DFT results

Task: estimate the r²SCAN+rVV10 result for ReNa3Cl7 (Cm).
Answer: V/N 27.4 Å³/atom

Task: estimate the rev-vdW-DF2 result for ReMoTiS6 (Cm).
Answer: V/N 17.9 Å³/atom

Task: estimate the DFT-r2SCAN result for Zn3PtSc4 (Pmmm).
Answer: V/N 18.2 Å³/atom

Q: What does DFT-r2SCAN give for Zn17CaBa (R3m)?
A: The V/N is 16.6 Å³/atom.

Task: estimate the r²SCAN+U result for MoTl2LiF6 (Fm-3m).
Answer: V/N 14.6 Å³/atom

Q: What does DFT-r2SCAN give for Y2SbSe (Pmmn)?
A: The V/N is 26.9 Å³/atom.

Task: estimate the DFT-r2SCAN result for ordered Mg1.5Zn1.5Se2O (R32).
Answer: V/N 19.5 Å³/atom

Q: What does DFT-r2SCAN give for GaZn3N3 (P2_1/c)?
A: The V/N is 11.6 Å³/atom.

Task: estimate the DFT-r2SCAN result for NiS (Cmcm).
Answer: V/N 14.1 Å³/atom
As measured, NiS (R3m) has a volume of 13.96 Å³/atom (diffraction).

Q: What does r²SCAN+rVV10 give for NbTiS4 (P2/m)?
A: The V/N is 19.9 Å³/atom.

Q: What does DFT-r2SCAN give for MnNdSi (P4/nmm)?
A: The V/N is 21.0 Å³/atom.

Q: What does r²SCAN+rVV10 give for Au4MoTe4 (P1)?
A: The V/N is 23.6 Å³/atom.

Task: estimate the DFT-r2SCAN result for Ru2O5 (Pnma).
Answer: V/N 10.7 Å³/atom

Task: estimate the DFT-HSE06 result for WRu3O8 (Immm).
Answer: V/N 10.6 Å³/atom

Task: estimate the DFT-PBEsol result for Co2C (Pnnm) ([100] axis strained uniaxially by +1.2%).
Answer: V/N 8.8 Å³/atom
As measured, unstrained Co2C (Pnnm) has a volume of 9.38 Å³/atom (diffraction).

Q: What does r²SCAN+SOC give for B5Bi2As2Sb (R3m) (+1% biaxial strain in the (0001) plane)?
A: The V/N is 17.6 Å³/atom.

Task: estimate the DFT (LDA) result for In2AlAg3Te6 (C2).
Answer: V/N 31.0 Å³/atom

Q: What does MACE-MPA-0 (machine-learned potential) give for WCuIrRh (F222)?
A: The V/N is 14.0 Å³/atom.

Q: What does DFT (LDA) give for monoclinic Li2CO3?
A: The V/N is 9.0 Å³/atom.
In experiments on it, the volume is 9.74 Å³/atom (diffraction).

Q: What does vdW-DF2 give for CuCa2O2F2 (I4/mmm)?
A: The V/N is 13.7 Å³/atom.

Task: estimate the DFT-r2SCAN result for ZnAuCa2 (P2_1/m).
Answer: V/N 25.7 Å³/atom

Q: What does DFT-r2SCAN give for Rb3K2ReO6 (C2/m)?
A: The V/N is 17.7 Å³/atom.

Q: What does DFT-r2SCAN give for TcAc2CaO6 (P2_1/c)?
A: The V/N is 14.5 Å³/atom.

Q: What does r²SCAN+rVV10 give for PoS (P1)?
A: The V/N is 29.0 Å³/atom.

Task: estimate the r²SCAN+D3(BJ) result for ordered Al4.5Ga1.5N (P-3m1).
Answer: V/N 15.3 Å³/atom

Q: What does PET-OMat-S (machine-learned potential) give for La4Ir3Cu (Pmm2)?
A: The V/N is 24.5 Å³/atom.

Q: What does DFT-HSE06 give for ordered Ga0.75Al0.25P0.25Sb0.75 (Pmm2)?
A: The V/N is 26.6 Å³/atom.

Q: What does DFT-r2SCAN give for Au2Ni2La5 (Cmce)?
A: The V/N is 26.7 Å³/atom.

Q: What does PET-OMat-S+D3(BJ) (machine-learned potential) give for TaYO4 (C2/m)?
A: The V/N is 15.3 Å³/atom.
As measured, TaYO4 (P2/c) has a volume of 12.21 Å³/atom (diffraction).

Q: What does DFT-r2SCAN give for Cu3Co2Zr3 (P-62m)?
A: The V/N is 15.6 Å³/atom.

Task: estimate the optB86b-vdW result for Zn2Ti (P-3m1).
Answer: V/N 14.8 Å³/atom
In the lab, Zn2Ti (P63/mmc) shows a volume of 15.19 Å³/atom (diffraction).

Q: What does DFT-r2SCAN give for Ag2SiSe3 (Cc) (at 3 GPa)?
A: The V/N is 22.1 Å³/atom.